Computed values

1. monoclinic ThAu2Na2Te4 (C2/m): r2SCAN+rVV10 calculated Eg (direct) 0.32 eV, bandgap calculated with spin–orbit coupling (SOC) 0.28 eV
2. β-Al1.25Ga0.75O3/β-Al0.25In0.25Ga1.5O3 on β-Al0.25Ga1.75O3(010): a dielectric-dependent hybrid with spin–orbit coupling (remark: this method failed a lab check: barrier for holes) valence band offset (β-Al1.25Ga0.75O3 relative to β-Al0.25In0.25Ga1.5O3) -0.071 eV
3. hexagonal MnScB4 (P6/mmm): r2SCAN scandium 3d density of states at the Fermi energy per eV per scandium atom 0.36, manganese 3d density of states at the Fermi energy per eV per manganese atom 0.65, boron 2p density of states at the Fermi energy per eV per boron atom 0.15
4. orthorhombic sodium pentasulfide (Pnma): r2SCAN V/N 23.2 Å3/atom [experiment: volume 23.19 Å³/atom (diffraction)]